Simulation summary

Pd2SrZr (P4/mmm) ((001)-plane biaxial strain: -1%) was studied in PET-OMAD-S (machine-learned potential) (remark: without LO-TO splitting), where its ω_max(Γ) equals 177 cm⁻¹.

Within DFT (PBEsol), As2C2Ti3W (P3m1) (remark: doubtful: the average over energy may be far from the value at the Fermi level itself, and can even change the other way) is found to have a N(E) within ~0.2 eV of EF of 0.219 states/eV per atom.

Within r2SCAN meta-GGA, CuPd9Zr2 (P4/mmm) (remark: metallic, and in good metals electrons carry most of the heat) is found to have a Pugh's ratio B/G of 2.68, a longitudinal sound velocity vL of 4.96 km s⁻¹, a shear wave velocity of 2.48 km s⁻¹, a Debye sound velocity vD of 2.78 km s⁻¹, a Debye temperature θD of 332 K and a minimum lattice thermal conductivity κ_min of 0.89 W/mK.

Within r2SCAN meta-GGA, NbVIrPt (Pmmm) is found to have a cell volume per atom of 15.1 Å3/atom.

Co4Sn (R-3m) (double counting: fixed, bands: r2scan, kelvin: 600) was studied in r²SCAN+DMFT at 600 K with a fixed double counting, paramagnetic, where its paramagnetic DMFT band gap equals 0.0 eV.

Within vdW-DF-cx, Mn substituting for Ir (site 1 of 2) in Ti6Ir7Al16 (Fm-3m) (1 in 7) is found to have a N(E) within ~0.4 eV of EF of 0.588 states/eV per atom, a spin polarization near the Fermi level of -6.08 %, a total spin magnetic moment of the cell of 2.207 μB and a maximum atom-resolved spin moment of 1.728 μB.

Within DFT (PBEsol), MgSr2Zn (R3m) is found to have a heat of formation of -0.03 eV per atom.

BCu2GaS4 (I-4) (+1.5% [100] uniaxial strain) was studied in LC-ωPBE, where its cell volume per atom equals 16.0 Å3/atom.

Within r²SCAN+rVV10, C17H11NdO11 (P-1) (remark: 4f levels left out) is found to have a calculated smallest direct band-gap energy Eg,dir of 3.23 eV.

zinc-blende AsIn (F-43m) was studied in r2SCAN meta-GGA, where its incompressibility equals 57 GPa. Experimentally, it has a bulk modulus of 57.9 GPa (from measured elastic constants).

Within r2SCAN meta-GGA, HfTiIn2 (P4/mmm) is found to have a Ti NQCC (absolute value) of 17.2 MHz, a highest-frequency Ti NQR line of 3.68 MHz, an indium electric field gradient (Vzz) of -13.5 ×10²¹ V/m², an asymmetry parameter η of the In EFG tensor of 0.33, an In NQCC (absolute value) of 251 MHz and a highest-frequency In NQR line of 41.5 MHz.

Within r2SCAN meta-GGA, Al6As7Ga (R3m) is found to have a lowest zone-centre optic mode frequency (negative when imaginary) of 40.45 cm⁻¹, a κl,avg (300 K) of 52.04 W/mK, a κph(300 K) perpendicular to the c axis of 59.20 W/mK, a lattice thermal conductivity κL along c at 300 K of 37.73 W/mK and an average lattice thermal conductivity of the isotopically pure crystal at 300 K of 52.40 W/mK.

Within r2SCAN meta-GGA, In2La6Sb (P-62m) is found to have a product of resistivity and electron mean free path along the least favourable axis of 81.8 ×10⁻¹⁶ Ω m² and a current spin polarization of 84 %.

Cl6IrK (F-43m) was studied in r²SCAN+rVV10, where its spectral position of the reflectivity minimum equals 670 nm and its dip reflectivity R_dip equals 5 %.

As3CsO12Sn2 (R-3c) was studied in r²SCAN shifted to the HSE06 gap, where its refractive index n (λ → ∞) equals 1.72, its optical dielectric constant equals 2.94, its refractive index n (λ = 589 nm) equals 1.74, its Δn (long-wavelength limit) equals 0.026, its refractive-index anisotropy at 589 nm equals 0.028 and its Abbe coefficient equals 43.

the Pd(001)/baddeleyite-type ZrO2(111) interface was studied in r²SCAN+rVV10, where its film–substrate separation equals 1.64 Å.